Simulation summary

## beta-lead(II) fluoride
r2SCAN+rVV10 results
mass per unit volume: 7.96 g/cm3
energy relative to competing phases: 13 meV per atom
cohesive energy of the solid: 4.20 eV/atom
lab value: density 7.79 g/cm³ (fluorite, 300 K, X-ray density); PbF2 (phase not stated): cohesive energy 3.51 eV per atom (heats of formation)

## NbMo₂Pt in No. 131
r²SCAN results
V/N: 16.1 Å³ per atom

## aluminum arsenide
GGA-PBEsol results
remark: without LO-TO splitting
top zone-centre optical mode: 353 cm-1
lab value: highest zone-centre phonon 363 cm⁻¹ (zinc blende, Raman)

## ScAlSe₂Br₂ in No. 164, element: Se
r2SCAN, with a core hole results
average Se 3d5/2 core-electron binding energy (CEBE) in the core-hole approach: 53.43 eV
site-to-site spread in Se 3d5/2 binding energy (max − min): 2.51 eV

## Rb₃SbS₃ in No. 198
an optimally tuned hybrid (PBE-based) results
tuned short-range Fock exchange fraction α: 33.0 %
spread Ω of the Wannier function used in the optimal tuning: 3.98 Å²

## potassium lanthanum sulfide in No. 166
HSE results
calculated E_g^dir: 3.81 eV

## SnGeBi₄Te₈, free-standing 2D crystal, uniaxial strain ε_yy = +1%, y in-plane and ⊥ shortest lattice vector
optB86b-vdW results
calculated minimum direct band gap: 0.478 eV

## ScAl₃C₃ in No. 160
r²SCAN results
remark: without LO-TO splitting
top zone-centre optical mode: 758 cm-1

## Cr2S2Se, sheet, two layers, turned 180°, S over Cr
PBE+D3(BJ) results
calculated band-gap energy: 0.00 eV

## AgAl in No. 164
DFT-LDA results
average Fermi velocity: 8.630 10⁵ m/s

## Cd₅S₂Se₂Te in No. 119
mBJ results
remark: doubtful
direction-averaged hole mass m_h (harmonic mean): 0.532 mₑ

## Ge:Ga (N_Ga = 10^20.35 cm⁻³, T_growth = 550 °C)
VASP (PBEsol with hybrid band edges) results
remark: in holes, at the solubility limit
log10 doping limit (cm⁻³): 20.33

## Be2TeSe in I-42d, (110) surface
r2SCAN+rVV10 results
E_vac − E_VBM (semilocal DFT): 5.69 eV
surface electron affinity E_ea calculated with a semilocal XC functional: 3.24 eV

## ReIrSi₂ in No. 4
a learned potential, Reuss's bound at 300 K, on a structure that the potential relaxed and DFT didn't results
bulk modulus in the Reuss approximation at 300 K computed with a machine-learned force field: 212.3 GPa

## Cs₂LiAuI₆ in No. 139
r2SCAN+rVV10 results
mass per unit volume: 5.04 g/cm3
energy relative to competing phases: 52 meV per atom
cohesive energy of the solid: 2.57 eV/atom

## BaSrPt₁₀ in No. 191
GGA-PBE results
mass per unit volume: 15.51 g/cm3
mean nearest-neighbor separation: 2.790 Å
a: 5.540 Å
unit-cell parameter c: 8.764 Å
avg. distance from Ba to its 18 NNs: 3.425 Å
avg. distance from Sr to its 18 NNs: 3.417 Å